First-principles data

- CdPd$_5$ [#123]: r2SCAN atomic volume 16 Å3/atom
- Nb4SnC2P [P-6m2]: PBEsol atomic volume 14 Å3/atom
- MoO$_6$Sc$_2$ [#121]: HSE06 computed energy band gap 4.7 eV
- C$_2$Mo$_3$N$_2$Ru [#164]: r2SCAN near-Fermi-level density of states (DOS, window half-width ≈ 0.2 eV) 0.349 states/eV per atom
- Na$_3$S$_4$Ta [#121]: HSE06 atomic volume 28 Å3/atom
- Ru$_5$SiV$_4$ [#123]: r2SCAN plasma energy ħω_p 4.22 eV, root-mean-square Fermi velocity 3.26 ×10⁵ m/s, product of resistivity and mean free path 10.4 ×10⁻¹⁶ Ω m², smallest principal plasma frequency 2.50 eV, ħω_p (max) 4.86 eV, figure of merit ρλ along the optimal transport axis 8.10 ×10⁻¹⁶ Ω m²
- N$_5$Ta$_4$V [#187]: PBEsol lowest zone-centre optic mode frequency (negative when imaginary) 87.73 cm^-1
- Hf2AgZn [P4mm]: r2SCAN wavelength of the dip in R(λ) 630 nm, reflectivity at the bottom of the spectral dip 53 %
- Ga$_2$LaSr [#11]: r2SCAN plasma energy ħω_p 1.91 eV, root-mean-square Fermi velocity 2.97 ×10⁵ m/s, product of resistivity and mean free path 42.1 ×10⁻¹⁶ Ω m², smallest principal plasma frequency 1.33 eV, ħω_p (max) 2.44 eV, figure of merit ρλ along the optimal transport axis 27.2 ×10⁻¹⁶ Ω m²
- 1L GeS/PtTe$_2$: r2SCAN+rVV10 unrelaxed W$_{sep}$ 0.333 J/m², monolayer–substrate separation 3.205 Å, work function Φ of the contact 4.388 eV, VL shift on addition of the two-dimensional layer -0.021 eV
- SrTe$_3$Zn$_2$ [#164]: PBEsol incompressibility 51 GPa
- Al$_6$NbTa [#129], SL with (m, n) = (2, 2): r2SCAN computed energy band gap 0.0 eV
- YCuTeS [P21/c], Mg on Cu's site, in the growth that favours it most: r2SCAN with HSE06 band edges formation energy (charge +1, Fermi level at VBM) 0.47 eV, formation energy (charge 0, Fermi level at VBM) 1.60 eV
- C$_{19}$H$_{12}$N$_2$O$_2$ [#20]: r2SCAN with spin–orbit coupling spin splitting ΔE$_{VB}$ 0.00 meV, conduction-band spin splitting 0.00 meV
- Ge$_6$Rh$_7$Y$_4$ [#229]: r2SCAN bare Drude plasma energy 2.83 eV, lowest plasmon frequency 16.55 eV, solar absorptance of an opaque sample 47 %, light transmittance τ$_v$ of a 10 nm layer 20 %, interband ε$_2$ averaged over 800–2500 nm 25
- defect chalcopyrite HgIn$_2$Se$_4$: B3LYP computed energy band gap 1.6 eV [expt.: band gap 1.45 eV]